First-principles data

- Mg4HfAg5 (P4/mmm): r²SCAN+SOC DOS within ~0.2 eV of E_F 0.457 states/eV per atom
- Fm-3m HfC(100) on P6422 TaSi2(10-10): r²SCAN+rVV10 work of separation per unit area 2.78 J/m², shortest interfacial contact distance 1.95 Å, contact potential V_c 0.260 eV
- pre-perovskite PbTiO3 (I4/m): r²SCAN a-axis lattice thermal conductivity at 300 K (r2SCAN, phonon BTE) 1.10 W/(m·K), r2SCAN lattice thermal conductivity κ_L in the b direction at 300 K from the phonon Boltzmann equation 1.10 W/(m·K), κ_L along c at 300 K (r2SCAN-BTE) 2.98 W/(m·K), cutoff MFP giving half of the total lattice thermal conductivity at 300 K by the BTE with the r2SCAN meta-GGA 4.6 nm, mean κ_lat at 300 K with no phonon–isotope scattering (r2SCAN phonon BTE) 1.73 W/(m·K), four-phonon contribution to the total scattering rate of heat-carrying phonons at 300 K (BTE, r2SCAN) 22.0 % [measured: PbTiO3 (P4mm): thermal conductivity 2 W/(m K) (single crystal)]
- Sb4O5Br2 (P2_1/c): HSE06 ε_∞ 4.74, index of refraction (n) 2.18, optical anisotropy Δn 0.110, normal-incidence reflectance below the band gap 0.137, electronic polarizability 30.9 Å³ per formula unit
- (001)-oriented Ta5B2P surface (I4/mcm), half a layer of P termination above 2 Ta: r²SCAN surface energy 2.60 J/m²
- omeiite (OsAs2) (Pnnm): HSE06 + spin-orbit coupling undoped electrical conductivity over relaxation time along the a axis at 600 K 0.00013 ×10¹⁸ per Ω m s, undoped electrical conductivity over relaxation time along the a axis at 900 K 0.011 ×10¹⁸ per Ω m s, ratio of b-axis electrical conductivity to relaxation time at 600 K without doping 6e-05 ×10¹⁸ per Ω m s, ratio of b-axis electrical conductivity to relaxation time at 900 K without doping 0.0066 ×10¹⁸ per Ω m s, σ_c/τ (undoped, 600 K) 0.00012 ×10¹⁸ per Ω m s, σ_c/τ (undoped, 900 K) 0.012 ×10¹⁸ per Ω m s
- SiGe(100)/TiRu interface: r²SCAN with HSE06 band edges (remark: this method failed its lab check) Φ_Bn 0.48 eV, Φ_Bp 0.55 eV
- Ca2CoO3 (Immm): CHGNet 0.3.0 (machine-learned potential) (remark: without LO-TO splitting) highest Γ-point phonon frequency 535 1/cm
- TaPt (Pm-3m): LDA average volume per atom 16.2 Å3/atom
- LaPd2Pt2Ag (Imm2): r²SCAN DOS within ~0.4 eV of E_F 0.618 states/eV per atom
- glassy S0.39Ge0.22Sb0.2Se0.19: r²SCAN+rVV10 (remark: a learned potential made the glass; this method failed its lab check; its conductivities tend to be low) thermal conductivity (Allen-Feldman, 100 K) 0.154 W/(m·K), thermal conductivity (Allen-Feldman, 150 K) 0.167 W/(m·K), thermal conductivity (Allen-Feldman, 200 K) 0.174 W/(m·K), thermal conductivity (Allen-Feldman, 250 K) 0.177 W/(m·K), thermal conductivity (Allen-Feldman, 400 K) 0.182 W/(m·K), thermal conductivity (Allen-Feldman, 500 K) 0.183 W/(m·K)
- (001)-oriented La5AuSe4 surface (Immm), half a layer of LaSe termination above LaSe, LaSe and LaSe and, on the other side, half a layer of LaSe termination above LaAu: r²SCAN+rVV10 average surface energy 1.12 J/m², mean tensile surface stress τ (in-plane average) 0.9 N/m
- Ag5Li3 (P4/mmm), +1% biaxial strain in the (110) plane: PBEsol average volume per atom 17.1 Å3/atom
- NaLiGeSe3 (Cmcm): r²SCAN+rVV10 average electron effective mass 0.25 mₑ
- BeCdSi2P4 (I-4): HSE06 computed smallest direct gap 2.07 eV, computed E_gap with SO coupling 2.02 eV
- EuAl2Si2 (P-3m1): r²SCAN ε′(633 nm) 12, ε_2 at 633 nm 10
- Mg2PbSiSb4 (I-4), -1.6% biaxial strain in the (001) plane: PBEsol lowest zone-center optical phonon frequency (negative if imaginary) 29.86 1/cm
- Ir5Fe (Pm), at 4 GPa: PBEsol DOS within ~0.2 eV of E_F 1.035 states/eV per atom, electron spin polarization in an energy window around E_F 16.55 %, maximum atom-resolved spin moment 2.427 μB
- Sc6WO12 (R-3): r²SCAN Fröhlich polaron constant α of conduction electrons 6.41, hole polaron coupling constant (Froehlich alpha) 3.15, hole polaron stabilization energy 258 meV, mean LO phonon frequency ω_LO 79 meV
- Na2Ti3O7 (P2_1/m): r²SCAN average volume per atom 12.1 Å3/atom [measured: volume 12.16 Å³/atom (diffraction)]
- La4PBr5 (C2/m): HSE06 computed VBM–CBM gap 0.00 eV
- Fe5B6 (Cmmm): r²SCAN ΔE_f -0.19 eV atom⁻¹
- NaLaRu2O8 (P1): HSE06 magnitude of the largest Ru magnetic moment within atomic spheres 0.83 μB, magnitude of the largest O magnetic moment within atomic spheres 0.23 μB
- LaNiSn (P4/nmm): PBEsol lowest zone-center optical phonon frequency (negative if imaginary) 77.98 1/cm
- Sc3HfNi2 (Pmc2_1): r²SCAN ε′(633 nm) 3.7, ε_2 at 633 nm 19
- Eu7H12Cl2 (P-6): HSE06 computed smallest direct gap 2.33 eV
- CuGaO (P2_1/m): r²SCAN calculated density 7.22 g/cc, energy relative to competing phases 64 meV atom⁻¹, E_coh per atom 4.33 eV atom⁻¹, density of states at the Fermi level 0.14 per eV per atom
- PtRuCuAl (P4_2/mmc): PBEsol DOS within ~0.2 eV of E_F 0.965 states/eV per atom, electron spin polarization in an energy window around E_F -8.86 %, Hill shear modulus 87.97 GPa, isotropic Young's modulus in the Voigt–Reuss–Hill (VRH) scheme 233.6 GPa, elastic modulus C11 378.3 GPa, elastic modulus C12 109.9 GPa
- LaPd4GaAl2 (R-3m): r²SCAN unscreened free-carrier plasma energy ħω_p 4.98 eV, minimum principal-axis bare plasma energy ħω_p,min 3.67 eV, lowest plasmon frequency 12.54 eV, Q_LSP (−ε′/ε″) at 633 nm 1.2, α_s (opaque sample) 33 %, light transmittance τ_v of a 10 nm layer 45 %
- Sr2Mg3Cu2 (C2/m): r²SCAN DOS at the Fermi level 0.49 per eV per atom
- Al2MoF9 (P-3m1): r²SCAN+U E_above_hull 32 meV atom⁻¹, calculated density 3.32 g/cc
- Ti3Ru (Fm-3m): G₀W₀@r²SCAN inelastic lifetime τ of 2 eV electrons in the G0W0 approximation 5.5 fs, hot-electron inelastic mean free path at 2 eV calculated with G0W0 1.5 nm, hot-electron inelastic mean free path at 5 eV calculated with G0W0 0.6 nm, G0W0 quasiparticle lifetime of holes 2 eV below the Fermi level 6.0 fs, hot-hole inelastic mean free path λ_h at 2 eV from one-shot GW 1.2 nm